Calculated properties

crystal	symmetry	system	measured	functional	remark	result
Ca12Bi4N3S	Im-3m	-	-	r²SCAN+rVV10	-	magnitude of e²qQ/h at the N site 0.958 MHz; max. NQR freq. (N) 0.719 MHz; EFG tensor eigenvalue Vzz for S 0.00 ×10²¹ V/m²
monoclinic PdTeO3	P21/m	-1% biaxial strain in the (001) plane	-	r²SCAN+rVV10	-	lattice parameter a 3.845 Å; cell length b 6.175 Å; c lattice constant 6.447 Å; crystallographic density Dx 6.289 g/cm^3; mean nearest-neighbour distance 1.931 Å; shortest Te–neighbor distance in the first coordination shell 1.892 Å
Tb2O2Se	P-3m1	-	-	hybrid DFT (HSE06)	4f levels left out	calculated minimum direct energy gap 3.38 eV
CdInGaSe2Te2	C2	at 1 GPa	-	DFT (PBEsol)	without LO-TO splitting	highest optical phonon frequency at Γ 239 cm^-1
monoclinic YGdI6	C2	-	-	r²SCAN+rVV10	-	EFG tensor eigenvalue Vzz for Gd 0.125 ×10²¹ V/m²; asymmetry parameter of the electric field gradient at Gd 0.61; magnitude of e²qQ/h at the Gd site 3.83 MHz; max. NQR freq. (Gd) 2.03 MHz; EFG tensor eigenvalue Vzz for Y -0.30 ×10²¹ V/m²; asymmetry parameter of the electric field gradient at Y 0.13
Zn2(AsO4)(OH)	P-1	holes	-	HSE06 with spin–orbit coupling	-	maximum S²σ/τ at 300 K 16 ×10¹⁰ W/(m K² s); maximum S²σ/τ at 600 K 23 ×10¹⁰ W/(m K² s); maximum S²σ/τ at 900 K 26 ×10¹⁰ W/(m K² s)
orthorhombic CdP2	Pna21	-1.5% uniaxial strain along [010]	unstrained CdP2 (P43212): refractive index 3.281 (single crystal, at 632.8 nm, along c, 293 K); unstrained CdP2 (tetragonal): electronic permittivity 7.7 (single crystal, along c, 300 K, infrared reflectivity oscillator fit)	DFT (r2SCAN)	-	lowest q = 0 optical phonon frequency ν_opt (minus sign if imaginary) 57.79 cm^-1; relative permittivity εr (electronic contribution, averaged over directions) 8.774; orientationally averaged refractive index in the long-wavelength limit 2.962
P42/mnm NiF2(101) on Cmc21 Mg2PN3(100)	-	-	-	r²SCAN+rVV10 with HSE06 band edges	-	band offset VBM(NiF2) − VBM(Mg2PN3) -1.67 eV; band offset CBM(NiF2) − CBM(Mg2PN3) -0.835 eV
Re(0001)/corundum-type Al2O3(0001) interface	-	-	-	r²SCAN+rVV10 with HSE06 band edges	-	Schottky barrier to the conduction band 5.37 eV
orthorhombic PbSrCu2Lu2Se6	Amm2	-	-	WC	-	enthalpy of mixing ΔH_mix from the Cmcm end members LuCuPbSe3 and LuCuSrSe3 -0.442 meV/atom
monoclinic HgTlCsCl4	P21/m	-	-	r²SCAN+rVV10	-	nearest-neighbour Hg–Cl distance 2.42 Å; nearest-neighbour Tl–Cl distance 3.04 Å; nearest-neighbour Cs–Cl distance 3.40 Å
ScPd2Si	Cmcm	-	-	DFT (r2SCAN)	-	logarithmic average phonon frequency ω_log in r2SCAN 15.9 meV; electron–phonon coupling constant times mean square phonon energy in r2SCAN 155 meV²
rhombohedral Ni3Co3Fe	R3m	(11-20)-oriented surface, 3.7 Å film	-	DFT (PBEsol)	-	density of states N(E) averaged over approximately EF ± 0.2 eV 1.470 states/eV per atom; DOS spin polarization near EF -74.13 %; largest atomic spin magnetic moment 2.894 μB
Ta2FePdSn2	I-42d	-	-	r²SCAN shifted to the HSE06 gap	-	index of refraction at 589 nm for light polarized perpendicular to the c-axis 6.81; c-axis refractive index at 589 nm 7.07
BaSrNF	R3m	-	-	DFT (r2SCAN)	-	ion-clamped dielectric constant 4.83; ε_ionic 15.4; refraction index 2.20; linear birefringence 0.335; sub-bandgap reflectance 0.140; electronic polarizability αe 11.1 Å³ per formula unit
monoclinic OsSc4Cl4	C2/c	hole carriers	-	r²SCAN with spin–orbit coupling	The undoped crystal's own electrons and holes change the coefficient by 10 μV/K or more up to 10¹⁸ per cm³ at 600 K and up to 10²⁰ at 900 K, and the second set's often at heavier doping and lower temperature too. Those values hang on the gap, and on giving electrons and holes the same relaxation time. r2SCAN usually makes a gap too narrow. HSE06 gives these bands a gap of 1.30 eV	thermopower at 900 K for a doping level of 1e+18 cm⁻³ 236 μV K⁻¹; thermopower at 900 K for a doping level of 1e+19 cm⁻³ 321 μV K⁻¹; thermopower at 900 K for a doping level of 1e+20 cm⁻³ 359 μV K⁻¹; thermopower at 900 K for a doping level of 1e+21 cm⁻³ 172 μV K⁻¹
monoclinic ordered Sr0.5Ca0.5SnS2	P2/m	-	-	r²SCAN+rVV10	-	a-axis electron effective mass 0.25 mₑ; effective mass of electrons along the crystallographic b axis 0.26 mₑ; electron effective mass perpendicular to the ab plane 0.89 mₑ
perovskite MnTmO3	-	-	-	r²SCAN+U and HSE06	-	static εr 17.3
TlPb6BiNiSi6O21	R32	-	-	DFT (r2SCAN)	-	crystallographic density Dx 6.97 g/cm^3; energy above the convex hull of competing phases 30 meV/atom; E_coh 5.29 eV/atom
α-ZrSi	-	-	-	DFT (r2SCAN)	without LO-TO splitting	highest optical phonon frequency at Γ 396 cm^-1
triclinic C24H30Ho2O18P6	P-1	-	-	r²SCAN+rVV10 shifted to the HSE06 gap	4f levels left out	optical absorption edge at 1 μm⁻¹ (direct transitions only) 5.02 eV; calculated E_onset − Eg 0.11 eV; optical absorption edge at 10 μm⁻¹ (direct transitions only) 5.10 eV; coefficient of direct absorption for 589 nm light 0.00 per μm; ideal solar conversion efficiency of a 0.5 micron thick PV cell without phonon-assisted absorption 0.0 %
tetragonal Ag2Ta5W	P-4m2	-	-	MACE-MPA-0 (machine-learned potential)	-	atomic volume 17.5 Å³/atom
tetragonal Bi2NdO4Cl	P4/mmm	-	-	DFT (r2SCAN)	-	Nd RMS displacement per axis at 298 K 0.078 Å; Bi RMS displacement per axis at 298 K 0.079 Å; O RMS displacement per axis at 298 K 0.087 Å; Cl RMS displacement per axis at 298 K 0.142 Å
monoclinic Zn2SrF6	C2/m	-	-	DFT (r2SCAN)	-	effective mass of holes in the b direction 4.7 mₑ; hole effective mass at 15° from the a* axis 5.3 mₑ